Computed values

C24H20ClNO2S2 (P-1) by mTASK (remark: doubtful) => mean electron mass 5.81 m_e
HfZrFeNi (F-43m) by r2SCAN => plasma frequency 4.18 eV, rms Fermi velocity 3.35 ×10⁵ m/s, resistivity times mean free path 10.6 ×10⁻¹⁶ Ω m², spin polarisation of current 35 %
La2Pd6Zn (P-3m1) by r2SCAN => phonon-limited resistivity at 300 K 13.0 μΩ cm
NbCo2B2 (I4/mmm) by r2SCAN => unscreened plasma energy of free electrons 5.45 eV, least unscreened plasma energy over polarisations 4.43 eV, lowest plasmon 21.39 eV, plasmonic quality −ε1/ε2 at 633 nm 0.08, sunlight absorbed by an opaque piece 39 %, daylight through a 10 nm film 23 %
AcGeRuO6 (P-31c) by r2SCAN => nearest neighbours (Ge–O) 1.90 Å, nearest neighbours (Ru–O) 1.95 Å, nearest neighbours (Ac–O) 2.53 Å
Sr3Mo2N6 (Imm2), holes by r²SCAN+SOC (remark: The undoped crystal's own electrons and holes change the coefficient by 10 μV/K or more up to 10¹⁸ per cm³ at 900 K, and the second set's often at heavier doping and lower temperature too. Those values hang on the gap, and on giving electrons and holes the same relaxation time. r2SCAN usually makes a gap too narrow. HSE06 gives these bands a gap of 2.00 eV) => Seebeck coefficient at 600 K (doping 1e+18 per cm³) 725 μV/K, Seebeck coefficient at 600 K (doping 1e+19 per cm³) 527 μV/K, Seebeck coefficient at 600 K (doping 1e+20 per cm³) 329 μV/K, Seebeck coefficient at 600 K (doping 1e+21 per cm³) 139 μV/K
CsKNa2Mg4P4 (I4mm) by mBJ => theoretical smallest direct gap 2.705 eV
Y2In2Se5S (Cm), -4.5% uniaxial strain along [001] by HSE06+D3(BJ) => theoretical band gap 1.34 eV
ZnPo (F-43m) by HSE06+D3 => net moment 0.00 μB/atom
SrNbSb2 (R-3m) by PBEsol+DMFT => largest lasting moment of a d shell in the paramagnet 0.421 μB, largest instantaneous moment of a d shell 1.830 μB, mass enhancement of the quasiparticles 1.290
CdO (P63/mmc) by PBEsol => volume 15.2 Å³/atom; vs experiment: CdO (Fm-3m): volume = 12.95 Å³/atom (diffraction)
Gd2Hf2O7 (C2/m) by r2SCAN => highest phonon frequency 893 cm-1, highest longitudinal phonon frequency at gamma 893 cm-1, mean phonon frequency 320 cm-1, Debye temperature of the mean phonon frequency 613 K, widest phonon gap 83 cm-1, zero point energy 59.4 meV/atom
V6MoRu (P4/mmm) by r2SCAN => density of states within about 0.2 eV of the Fermi level 0.972 states/eV per atom
CuMn3Cr2(PO4)6 (P1) by r²SCAN+U => mean Bader charge (Cu) 1.41 e, mean Bader charge (Mn) 2.01 e, mean Bader charge (Cr) 2.00 e, mean Bader charge (P) 3.89 e, mean Bader charge (O) -1.45 e
AlSb (P63/mmc) by PBEsol => volume 23.1 Å³/atom; vs experiment: AlSb (F-43m): volume = 28.86 Å³/atom (diffraction)
NiS2 (P21/c) by PBEsol+DMFT => largest lasting moment of a d shell in the paramagnet 0.092 μB, largest instantaneous moment of a d shell 0.997 μB, mass enhancement of the quasiparticles 1.306
CuFeSe2 (P-42m) by AM05 (remark: in its own antiferromagnetic order) => net moment 0.00 μB/atom
Lu2Cu2SrPbS6 (Amm2), -1.5% uniaxial strain parallel to [100] by r2SCAN => theoretical band gap 1.87 eV
CoRuZnSn (F-43m) by r2SCAN => states at Fermi level with spin-orbit coupling 0.27 per eV per atom
YScFe4B4 (P4/mmm) by r²SCAN+SOC => orbital moments (spins along c, Y) 0.000 μB, orbital moments (spins along c, Fe) 0.037 μB
CaZnGe2O6 (C2/c) by r2SCAN => rms displacement along one axis at 0 K (Ca) 0.048 Å, rms displacement along one axis at 0 K (Zn) 0.044 Å, rms displacement along one axis at 0 K (Ge) 0.036 Å, rms displacement along one axis at 0 K (O) 0.059 Å
a-In16Ge25Sb11Se48 by r²SCAN+rVV10 (remark: a learned potential made the glass) => density 5.298 g/cm³, Young's modulus 31.377 GPa, mean coordination 3.283, mean bond length 2.642 Å, formation energy -0.255 eV/atom
Ba3As14(010) [P21/c] with an AlAs(110) [F-43m] overlayer by r²SCAN+rVV10 with HSE06 band edges => valence offset (film less substrate) -0.33 eV, conduction offset (film less substrate) -0.11 eV
GeSnSSe (Pmm2) by r²SCAN+rVV10 (remark: doubtful) => hole mass (harmonic mean over directions) 0.166 m_e
KHg (P-1) by r2SCAN => reflectance (450 nm) 9 %, reflectance (550 nm) 51 %, reflectance (633 nm) 63 %, reflectance (650 nm) 64 %
Sc4MgPd2Zn (R-3m) by r2SCAN => wavelength (dip in reflectance) 560 nm, reflectance (dip in reflectance) 32 %
Tm3B5O12 (Pmna), F on O's site, site 4h at 0 0.24 0.93 by r²SCAN with HSE06 band edges (remark: 4f levels left out) => transition level above valence band (+1/-1) 5.85 eV, transition level below conduction band (+1/-1) 1.32 eV
MoFeRuZn (F-43m) by r2SCAN => plasma frequency 2.30 eV, rms Fermi velocity 1.91 ×10⁵ m/s, resistivity times mean free path 20.3 ×10⁻¹⁶ Ω m²
Ir5Al3 (P4/mmm), (110) surface by r2SCAN => work function 5.13 eV
Hf5Mn4Pt (P4/mmm) by r2SCAN => states at Fermi level with spin-orbit coupling 0.77 per eV per atom, cohesive energy with spin-orbit coupling 5.07 eV/atom
Ni9Ga2Al (P4/mmm) by r2SCAN => permittivity at 633 nm (ε1) -13, permittivity at 633 nm (ε2) 24
YPd4Ge (Pmma) by r2SCAN => states at the Fermi level per eV per atom of its element (Y 4d) 0.33, states at the Fermi level per eV per atom of its element (Pd 4d) 0.16, states at the Fermi level per eV per atom of its element (Ge 4s) 0.020, states at the Fermi level per eV per atom of its element (Ge 4p) 0.35